With r2SCAN, we obtain for Ag4 Cu1 Y5 [P4/mmm] a shear modulus μ of 31.5 GPa, a Young's modulus E of 82.5 GPa, a negative ratio of transverse to axial strain of 0.31, a mass density of 6.72 g/cm³, a bulk modulus of elasticity of 72.7 GPa and a universal anisotropy factor A$_{U}$ of 0.06. With r2SCAN, we obtain for Co$_{67}$Fe$_{11}$Y$_{10}$B$_{12}$ metallic glass (remark: a learned potential made the glass) a ρ of 7.61 g/cm³. Calculations on Y6Rh2Al5ZnGe4 [Amm2] with SevenNet-l3i5 (machine-learned potential) yield a lowest optical-branch frequency at the BZ center (negative for an imaginary mode) of 88.84 cm⁻¹. Calculations on a Sb$_{Si}$ center in Fe2 Si1 [P-3m1] (16.7% Sb) with PBEsol yield a D(E) averaged from about 0.4 eV below to about 0.4 eV above E$_{F}$ of 0.722 states/eV per atom, a spin polarization around the Fermi energy of 17.82 %, a net spin magnetic moment per cell of 13.14 Bohr magnetons and a maximum atom-resolved spin moment of 2.621 Bohr magnetons. With HSE06, we obtain for Al2 Co2 Si1 [P-3m1] (+1% uniaxial strain along [0001]) a theoretical band gap of 0.0 eV. With HSE06, we obtain for B on Mg's site next to Sc on Mg's site in MgO [Fm-3m] (remark: B_Mg–Sc_Mg(-2) has rearranged away from the named sites) a (−1/−2) CTL above the VBM of 6.30 eV and a (−1/−2) CTL below the CBM of 0.24 eV. Calculations on Mn7 Sn1 [Amm2] with r2SCAN yield a K$_{0}$ of 75 GPa. With r2SCAN, we obtain for Fe1 Ga1 Ge1 [Fddd] a mean atoms-in-molecules (AIM) basin volume for Fe of 11.8 Å^3, a mean atoms-in-molecules (AIM) basin volume for Ga of 15.2 Å^3 and a mean atoms-in-molecules (AIM) basin volume for Ge of 16.7 Å^3. With r2SCAN, we obtain for Cu1 Pd6 Pt3 [P2$_{1}$/m] a net spin moment of 0.2 μ_B/atom. With HSE03, we obtain for Cl6 Rb3 Y1 [R-3] (remark: doubtful) a direction-averaged hole mass m$_{h}$ (harmonic mean) of 4.778 mₑ. With r2SCAN, we obtain for zincblende AlAs a Raman shift of the strongest line of 358 cm⁻¹, a percentage share of the strongest Raman line in the spectrum's area of 100, a scattering efficiency of the strongest Raman-active phonon of 480 ×10⁻⁹ per cm per sr, a Raman scattering efficiency dS/dΩ summed over all modes of 480 ×10⁻⁹ per cm per sr and an orientationally averaged clamped-ion permittivity of 8.21. Experiment gives it an electronic permittivity of 8.16. With HISS, we obtain for Al1 Na1 Se2 [C2/c] (+0.8% biaxial strain in the (001) plane) a lowest optical-branch frequency at the BZ center (negative for an imaginary mode) of 60.81 cm⁻¹. With HSE06, we obtain for Pd2 Ti1 [C2/m] a D(E) averaged from about 0.4 eV below to about 0.4 eV above E$_{F}$ of 0.396 states/eV per atom. With r2SCAN+rVV10, we obtain for amorphous Sn64Ga20Si16 oxide (remark: a learned potential made the glass) a ρ of 5.609 g/cm³, an elastic modulus of 114.213 GPa, an average cation CN of 5.324, an average bond length of 1.986 Å and a ΔE$_{form}$ of -1.945 eV atom⁻¹. With r2SCAN+rVV10, we obtain for C2H3N3O5SZn2 [Pnma] a formation energy per atom of -0.9 eV atom⁻¹. Calculations on C$_{4}$H$_{8}$Br$_{2}$N$_{4}$Zn [P2$_{1}$/c] with r2SCAN+rVV10 yield a Zn 3d orbital occupancy per atom of 10, a zinc 3d band centre (filled states only, valence band top at zero) of -5.01 eV, a C 2p orbital occupancy per atom of 2.7, a carbon 2p band centre (filled states only, valence band top at zero) of -4.82 eV, a N 2p orbital occupancy per atom of 3.5 and a nitrogen 2p band centre (filled states only, valence band top at zero) of -5.01 eV.